Calculated properties

According to GGA-PBEsol, MoH2 (Fm-3m) (remark: doubtful) has an intrinsic resistivity at 300 K of 18.3 micro-ohm cm.
At the GGA-PBE level, B2 Dy1 Ru3 (P6/mmm, no. 191) shows a rigidity modulus of 108 GPa and a tensile modulus of 278 GPa.
According to HSE, Al3 B1 O6 (P21, no. 4) has an E_form of -2.97 eV per atom.
At the r²SCAN level, Cs13Fe2O5 (P2221) shows a crystallographic density D_x of 2.68 g/cm3, a formation energy ΔE_cp relative to the most competing phases of 70 meV per atom, an atomisation energy per atom of 2.47 eV per atom and a DOS(E_F) of 0.35 per eV per atom.
At the GGA-PBE level, a CrVO4-III(110) slab (9.3 Å film) shows a CBM depth below vacuum of 4.73 eV.
According to PET-OMAD-S (machine-learned potential), Pb2TeS (P4/mmm) has a volume per atom of 30.0 A^3/atom.
At the r²SCAN level, O7 P2 V1 (Fdd2, no. 43) shows a crystallographic density D_x of 2.91 g/cm3, a formation energy ΔE_cp relative to the most competing phases of 25 meV per atom and an atomisation energy per atom of 5.54 eV per atom.
At the Boltzmann equation in PET-OMat, on a structure that the potential relaxed and DFT didn't level, Ce1 Pt2 Sn2 Th1 (P-4m2, no. 115) (temperature: 300) shows a MLIP-BTE fraction of phonon thermal conductivity arising from intermode tunneling at 300 K of 4 %, a relative contribution of four-phonon processes to the scattering of heat-carrying modes at 300 K, from the Boltzmann transport equation with a machine-learned potential of 10 % and a phonon MFP at 50% of cumulative κ_L at 300 K from the Boltzmann transport equation with an MLIP of 22.5 nm.
At the r2SCAN+rVV10 level, Be1 Mn2 Ni1 (Pmma, no. 51) (no spin) shows a theoretical band-gap energy of 0.00 eV.
According to PET-OMat-S (machine-learned potential), CsCl-type InPd has a volume per atom of 18.1 A^3/atom.
At the HSE level, MgPdF6 (R-3) shows a theoretical direct gap E_g^dir of 4.22 eV.
According to r2SCAN+rVV10, CoS (F-43m) has a volume per atom of 17.4 A^3/atom. Measurements on CoS (P63/mmc) find a volume of 12.66 Å³/atom (diffraction).
According to r²SCAN, a B3 BeTe(110) slab has a surface energy σ of 0.45 J/m^2.
According to GGA-PBE, KScO2 (R-3m) has an E_form of -2.75 eV per atom.
At the rev-vdW-DF2 level, Hf2OsPtSb2 (I-42d) shows a net magnetization of 0.00 μB/atom.
At the MS2 level, C2 Si1 Ti1 (P3m1, no. 156) (+2.25% uniaxial strain along [11-20]) (remark: doubtful: the k-points may have missed a band edge, or a crossing of bands) shows a hole effective mass m_h* harmonically averaged over directions of 0.432 m0.